Computed values

orthorhombic bismuth metasilicate (space group Cmc2<sub>1</sub>, No. 36) was studied in HSE06 with spin-orbit coupling, where its band gap with spin-orbit coupling in HSE06 equals 3.73 eV, its spin splitting at the valence edge in HSE06 equals 0.000 meV, its linear coefficient of the valence edge's spin splitting in HSE06 equals 0.10 eV Å, its share of Rashba's pattern in the valence edge's spins in HSE06 equals 83 %, its share of the valence edge's spins on one axis in HSE06 equals 87 % and its overall share of the valence edge's spins on one axis in HSE06 equals 87 %.

Nitrogen on the oxygen site in Ruddlesden-Popper Ba<sub>2</sub>ZrO<sub>4</sub> (space group I4/mmm, No. 139) (site 4c at 0 0.5 0) was studied in r²SCAN with HSE06 band edges (remark: further charges may be stable), where its unpaired electrons (charge +3) equals 2, its unpaired electrons (charge +2) equals 1, its unpaired electrons (charge 0) equals 1 and its unpaired electrons (charge -1) equals 0.00.

CaAu10Ga2 (space group Fmmm) was studied in DFT (r2SCAN), where its calculated band gap equals 0.00 eV.

Sr3InO (space group Pm-3m) was studied in DFT (r2SCAN), where its shear modulus equals 27 GPa and its Young's modulus equals 68 GPa.

N on O's site in beta-La2WO6 (space group P212121) (site 4a at 0.0 0.29 0.82) was studied in r²SCAN with HSE06 band edges, where its transition level above valence band (+3/+2) equals 1.63 eV and its transition level below conduction band (+3/+2) equals 3.12 eV.

As on S's site in N3SO2F (space group Cc) was studied in the study of a defect in DD-RSH-CAM (with r²SCAN+rVV10's lattice and size correction), where its defect's donor level by DD-RSH-CAM, below the conduction-band bottom equals 7.07 eV, its defect's acceptor level by DD-RSH-CAM, above the valence-band top equals 4.42 eV and its defect's deepest level by DD-RSH-CAM, from the nearer band edge equals 4.42 eV.

Within HSE06 with spin–orbit coupling, hole transport in ReTe<sub>2</sub> (rhenium ditelluride) (space group P-1, No. 2) is found to have a highest power factor over relaxation time (300 K) of 10 ×10¹⁰ W/(m K² s), a highest power factor over relaxation time (600 K) of 20 ×10¹⁰ W/(m K² s) and a highest power factor over relaxation time (900 K) of 28 ×10¹⁰ W/(m K² s).

Ag<sub>2</sub>HgSnSe<sub>4</sub> (space group Pmn2<sub>1</sub>, No. 31) was studied in MS-PBEl (remark: doubtful: it includes the strain energy of another functional's geometry), where its formation energy equals -0.20 eV per atom.

La<sub>2</sub>MgMoO<sub>6</sub> (space group P2<sub>1</sub>/c, No. 14) was studied in r²SCAN+U, where its mean Bader basin volume (La) equals 17.7 Å³, its mean Bader basin volume (Mg) equals 4.5 Å³, its mean Bader basin volume (Mo) equals 10.2 Å³ and its mean Bader basin volume (O) equals 12.9 Å³.

KNiO<sub>2</sub> (space group C2/m, No. 12) was studied in r²SCAN+U (remark: the magnetic order is undecided), where its largest atomic moment equals 0.83 μB, its magnetisation equals 0.17 T and its lead of parallel spins over the best other order equals -0.2 meV per magnetic atom.

EuHfGe2O7 (space group C2) was studied in DFT (r2SCAN), where its net magnetic moment equals 0.63 μB per atom.

Bi substituting for Te (site 1 of 4) in InAl3Te4 (space group P63mc) (1 in 24) was studied in N12 (remark: doubtful: the moment doesn't fit the electron count, so bands are partly filled on this k-mesh), where its calculated widest gap near the Fermi level equals 0.441 eV and its calculated gap between filled and empty levels equals 0.000 eV.

Within hybrid DFT (HSE06), silicon on the niobium site in cubic perovskite BaNbO<sub>3</sub> (1 in 7) is found to have a density of states within about 0.4 eV of the Fermi level of 0.182 states/eV per atom.

Within DFT (r2SCAN), nickel on the gold site (next to 6 Au and 6 Pd) in Pd<sub>2</sub>Au<sub>7</sub> (space group P-31m, No. 162) (1 in 21) is found to have a lattice constant a of 4.986 Å, a lattice constant c of 6.968 Å, a mean distance from the doped site to its 12 nearest neighbours of 2.807 Å and a change in volume per atom of -1.347 %.

Within r²SCAN+U+rVV10 shifted to the HSE06 gap, RbLiMoCl<sub>6</sub> (space group C2, No. 5) is found to have a refractive index at 589 nm (at 37° from a) of 1.82, a refractive index at 589 nm (along b) of 1.88 and a refractive index at 589 nm (at 38° from c) of 1.97.

Within hybrid DFT (HSE06), K<sub>2</sub>LaPuO<sub>6</sub> (space group Fm-3m, No. 225) is found to have a calculated least direct gap of 3.36 eV.

ZrAgCu (space group P-6m2, No. 187) was studied in MS-PBEl, where its volume equals 16.9 Å³ per atom.

Within r²SCAN+U, Sr2CoTeO6 (space group P21/c) is found to have a Neel temperature of 16 K, a mean field temperature of 32 K, a Curie Weiss temperature of -73 K, a magnon bandwidth of 9.5 meV, a fastest magnon speed of 1.4 km/s and a slowest magnon speed of 0.64 km/s. Experimentally, Sr2CoTeO6 (P21/c) has a Néel temperature of 15 K (on a powder).

K<sub>2</sub>BaSbH (space group P4/mmm, No. 123) was studied in r²SCAN+rVV10, where its calculated least direct gap with spin-orbit coupling equals 0.80 eV.

Cu<sub>3</sub>P (copper(I) phosphide) (space group I-43d, No. 220) was studied in DFT (r2SCAN), where its shear modulus equals 51 GPa and its Young's modulus equals 136 GPa.

Li2CaPbCl6 (space group R3) was studied in WC (remark: doubtful), where its hole mass (harmonic mean over directions) equals 2.548 m_e.

Within hybrid DFT (HSE06), trigonal BaSnWO6 (space group P312) is found to have a lowest optical phonon at the zone centre (negative if imaginary) of 79.33 cm⁻¹.

Within r²SCAN+rVV10, C<sub>4</sub>H<sub>6</sub>O<sub>7</sub>Sr (space group P2<sub>1</sub>, No. 4) is found to have a bulk modulus of 28 GPa.

Within DFT (r2SCAN), MgAg<sub>6</sub>Sn (space group P4/mmm, No. 123) is found to have a colour CIELAB (L*) of 90, a colour CIELAB (a*) of -1, a colour CIELAB (b*) of 9 and a colour CIELAB (C*) of 9.

Na<sub>2</sub>NpVO<sub>6</sub> (space group C2/m, No. 12) was studied in r²SCAN+U, where its calculated band gap equals 1.27 eV.

C15H15ClN4O4 (space group P-1) was studied in r²SCAN+rVV10, where its field gradient Vzz (Cl) equals 36.0 ×10²¹ V/m², its field gradient's asymmetry (Cl) equals 0.15, its quadrupole coupling size (Cl) equals 71.1 MHz and its highest NQR line (Cl) equals 35.7 MHz.

SrCa<sub>3</sub>O<sub>4</sub> (space group C2/m, No. 12) (temperature: 300) was studied in DFT (r2SCAN), where its lattice thermal conductivity in its best direction at 300 K by the Boltzmann equation in r2SCAN equals 9.83 W/(m K), its mean lattice thermal conductivity with one isotope of each element at 300 K by the Boltzmann equation in r2SCAN equals 7.89 W/(m K), its share of the heat-carrying phonons' scattering that is by four-phonon collisions at 300 K by the Boltzmann equation in r2SCAN equals 7.2 %, its free path beyond which half of the heat is carried at 300 K by the Boltzmann equation in r2SCAN equals 33.0 nm, its lattice thermal conductivity along a at 300 K by the Boltzmann equation in r2SCAN equals 7.27 W/(m K) and its lattice thermal conductivity along b at 300 K by the Boltzmann equation in r2SCAN equals 9.83 W/(m K).

Within r²SCAN+rVV10, monoclinic C4H5DyN2O7S (space group P2_1/c) is found to have a nearest neighbours (O–H) of 0.98 Å, a nearest neighbours (N–H) of 1.01 Å, a nearest neighbours (C–H) of 1.07 Å, a nearest neighbours (C–O) of 1.26 Å, a nearest neighbours (C–N) of 1.32 Å and a nearest neighbours (C–C) of 1.37 Å.

LN-type zinc metatitanate was studied in DFT (r2SCAN) (remark: signs depend on the cell's orientation), where its ions' part of the Pockels coefficient (r33) equals 20.4 pm/V, its ions' part of the Pockels coefficient (r51) equals 6.10 pm/V, its ions' part of the Pockels coefficient (r13) equals 5.60 pm/V and its ions' part of the Pockels coefficient (r22) equals 0.27 pm/V.

21H-SiC (space group P3m1) (-3% biaxial strain in the (0001) plane) was studied in hybrid DFT (HSE06), where its calculated band gap equals 2.32 eV. As measured, unstrained SiC (phase not stated) has a band gap of 2.9 eV.

The (0001) surface of K3As (space group P63/mmc) (ending in K over KAs) was studied in r²SCAN+rVV10, where its calculated gap at face equals 0.50 eV.

CdPo (cadmium polonide) (space group F-43m, No. 216) (temperature: 300) was studied in Boltzmann equation in r²SCAN+rVV10, where its mean width of the phonons, as a share of their frequency, at 300 K by the Boltzmann equation in r2SCAN equals 3.13 % and its share of the lattice thermal conductivity that is tunnelling between modes at 300 K by the Boltzmann equation in r2SCAN equals 2.45 %.